Reported measurements

Cr2AlC (P63/mmc, 8 atoms per cell, polycrystal) by measurement -> volume of the conventional unit cell 90.67 Å³
O2 (β, R-3m, hexagonal axes, Z = 3, 38 K) by measurement -> volume of the conventional unit cell 106.6 Å³
BiSe (trigonal layered, P-3m1, Z = 6, 300 K, synchrotron powder XRD) by measurement -> volume of the conventional unit cell 350.7 Å³
CaMnF6 (LiSbF6 type, R-3, hexagonal axes, Z = 3) by measurement -> volume of the conventional unit cell 332.2 Å³
CaCu9Sn4 (I4/mcm, 56 atoms per cell, diffraction) by measurement -> volume of the conventional unit cell 923.7 Å³
HgC5NH3Br2Cl2 (P21/c, 56 atoms per cell, 293 K, diffraction) by measurement -> volume of the conventional unit cell 1004 Å³
Na2ZnP2O7 (P42/mnm, 48 atoms per cell, diffraction) by measurement -> volume of the conventional unit cell 607.1 Å³
Al (fcc, Fm-3m, 4 atoms per cell, 293 K) by measurement -> volume of the conventional unit cell 65.99 Å³
Ho2Mo2C3 (C2/m, Z = 2, diffraction) by measurement -> volume of the conventional unit cell 203 Å³
Nb (bcc, Im-3m, 2 atoms per cell) by measurement -> volume of the conventional unit cell 35.89 Å³
Ce4As3 (anti-Th3P4 type, I-43d, Z = 4) by measurement -> volume of the conventional unit cell 742 Å³
Fe4N (γ', Pm-3m, 5 atoms per cell, precipitates in nitrided R9 steel surface, X-ray diffraction) by measurement -> volume of the conventional unit cell 54.63 Å³
Ni (fcc, Fm-3m, 4 atoms per cell) by measurement -> volume of the conventional unit cell 42.88 Å³
Hf5Si4 (Zr5Si4 type, P41212, Z = 4) by measurement -> volume of the conventional unit cell 635.7 Å³
Al6B5O15F3 (P63/m, 58 atoms per cell, diffraction) by measurement -> volume of the conventional unit cell 518.3 Å³
ZnMn2O4 (I41/amd, Z = 4, powder, 300 K, time-of-flight neutron diffraction) by measurement -> volume of the conventional unit cell 301.5 Å³